1. Yb2MoN4 in Pnma: DFT-r2SCAN calculated smallest direct gap 0.22 eV
2. Na3PO4 in Pmn21: DFT-HSE06 calculated smallest direct gap 5.80 eV
3. Cs2SrCuCl6 in I4/mmm, #139: r2SCAN+rVV10 calculated smallest direct gap 1.00 eV
4. Ga2Te3 in P4_2/mnm, #136: DFT-HSE06 calculated smallest direct gap 0.93 eV
5. NaBeCrSe3 in Cmcm: DFT-r2SCAN calculated smallest direct gap 1.21 eV
6. AsI3 in R-3, #148, based on the r²SCAN-rVV10 crystal structure: B3LYP (remark: it relaxed far from the starting structure) calculated smallest direct gap 3.27 eV
7. Ag2WO4 in Pnn2, #34, with r2SCAN cell and atomic positions: CAM-B3LYP calculated smallest direct gap 6.03 eV; vs experiment: optical gap = 3.22 eV (at an unstated temperature, on a commercial sample)
8. 6H-Ba3Fe2TeO9: r2SCAN+U calculated smallest direct gap 1.99 eV, calculated band gap including spin-orbit coupling 1.99 eV
9. Sc2HfO5 in C2/c, no spin: DFT-r2SCAN calculated smallest direct gap 4.55 eV
10. RbMnAlTe3 in Cmcm, #63: DFT-HSE06 calculated smallest direct gap 1.32 eV, calculated band gap including spin-orbit coupling 1.28 eV
11. Sr2ScInS5 in Cmc2_1, #36: DFT-r2SCAN calculated smallest direct gap 2.32 eV
12. AgTiWO6 in C2/c, #15: DFT-HSE06 calculated smallest direct gap 1.81 eV, calculated band gap including spin-orbit coupling 1.76 eV
13. B4C in Cm, #8, with r2SCAN cell and atomic positions: PBE0 calculated smallest direct gap 4.86 eV; vs experiment: B4C (R-3m): band gap = 2.09 eV (optical measurements)
14. Ge2Si2O7 in P21: DFT-HSE06 calculated smallest direct gap 5.53 eV, calculated band gap including spin-orbit coupling 5.48 eV
15. AcAl2CrO6 in C2/c: DFT-HSE06 calculated smallest direct gap 4.71 eV, calculated band gap including spin-orbit coupling 4.62 eV
16. Na3Ag3P2 in R-3m: DFT-r2SCAN calculated smallest direct gap 0.85 eV